With Stillinger-Weber (force field), we obtain for Hg3Zn5S5Se3 (space group P3m1) (-1% biaxial strain in the (0001) plane) a volume of 22.5 Å³ per atom.
With r2SCAN+rVV10, we obtain for PdCr2Ta4Se12 (space group C2/m) a volume of 22.2 Å³ per atom.
With r2SCAN+D3(BJ)-ATM, we obtain for C2H5N11O2 (space group P-1) (external pressure of 3 GPa) a volume of 9.0 Å³ per atom. Experimentally, C2H5N11O2 (P-1) at ambient pressure has a volume of 10.44 Å³/atom (153 K, diffraction).
Calculations on Li2Mg9HfW4O24 (space group R3) with r2SCAN+U yield a volume of 10.6 Å³ per atom.
With r2SCAN+D3(BJ), we obtain for 1T-hafnium(IV) selenide (space group P-3m1) ((0001) biaxial strain, ε = +1.5%) a volume of 25.7 Å³ per atom.
Calculations on Zn2GeO4 (space group R-3) with vdW-DF3-opt2 yield a volume of 13.5 Å³ per atom. When Zn2GeO4 (R-3) is measured, the volume is 13.41 Å³/atom (diffraction).
With r2SCAN+rVV10, we obtain for La2YHfAs4 (space group P2/m) a volume of 25.1 Å³ per atom.
Calculations on CaCo2C2 (space group I4/mmm) with r2SCAN yield a volume of 11.3 Å³ per atom.
Calculations on YAsSe (space group Pnma) with r2SCAN yield a volume of 22.4 Å³ per atom.
Calculations on Zr2SiAsTe2 (space group P-4m2) with rVV10 yield a volume of 24.1 Å³ per atom.
With r2SCAN, we obtain for TiMoRu2 (space group Cmcm) a volume of 14.5 Å³ per atom.
Calculations on CsRbSn2O3 (space group R-3m) (external pressure of 3 GPa) with PBEsol yield a volume of 22.1 Å³ per atom.
Calculations on C5H10N3O4P (space group P-1) with r2SCAN+rVV10 yield a volume of 8.8 Å³ per atom. Experimentally, it has a volume of 9.44 Å³/atom (295 K, diffraction).
With r2SCAN, we obtain for La2Y3Sc (space group C2/c) a volume of 33.5 Å³ per atom.
With r2SCAN+rVV10, we obtain for PbHfBr6 (space group C2/m) a volume of 33.1 Å³ per atom.
With PET-OMat-S (machine-learned potential), we obtain for Ta3Ni2 (space group I4/mmm) a volume of 15.3 Å³ per atom.
With r2SCAN+rVV10, we obtain for RbAuUTe3 (space group Cmcm) a volume of 33.3 Å³ per atom.
With r2SCAN, we obtain for CoAsTe (space group P213) a volume of 17.9 Å³ per atom.
Calculations on Cu2ZnHfS4 (space group Pmn21) with PET-OMat-S+D3(BJ) (machine-learned potential) yield a volume of 19.4 Å³ per atom.
Calculations on C12H44N4O16P4 (space group P-1) with r2SCAN+rVV10 yield a volume of 8.0 Å³ per atom.
With r2SCAN, we obtain for InAlPSb (space group Pmc21) a volume of 27.1 Å³ per atom.
Calculations on Sr2LaAu3 (space group Cmmm) with r2SCAN yield a volume of 27.3 Å³ per atom.
Calculations on hafnium silicon telluride (space group P4/nmm) with r2SCAN yield a volume of 23.0 Å³ per atom. When it is measured, the volume is 21.84 Å³/atom (diffraction).
With r2SCAN, we obtain for Fe3CoPt4 (space group Pmma) a volume of 13.8 Å³ per atom.
With r2SCAN, we obtain for Sc2Ni3Al9 (space group C2/c) a volume of 14.8 Å³ per atom.
Calculations on CaRu2Si2 (space group Fddd) with r2SCAN yield a volume of 18.3 Å³ per atom.
Calculations on barium zinc oxide (space group P3121) with r2SCAN yield a volume of 16.8 Å³ per atom. Experiment gives BaZnO2 (P3121) a volume of 17.00 Å³/atom (diffraction).
With r2SCAN, we obtain for Zr2TiPd4As4 (space group Pm) a volume of 17.6 Å³ per atom.
Calculations on strontium dibromide (space group R-3m) with PET-OMat-S+D3(BJ) (machine-learned potential) yield a volume of 36.2 Å³ per atom. In the lab, SrBr2 (P4/n) shows a volume of 32.08 Å³/atom (diffraction).
Calculations on double perovskite tricalcium tungstate with r2SCAN+rVV10 yield a volume of 12.7 Å³ per atom. In the lab, it shows a volume of 12.91 Å³/atom (diffraction).
With r2SCAN+D4, we obtain for WTe2O7 (space group Pmn21) a volume of 15.7 Å³ per atom.
Calculations on Ga2AlAsSe3 (space group Cm) with r2SCAN+rVV10 yield a volume of 24.1 Å³ per atom.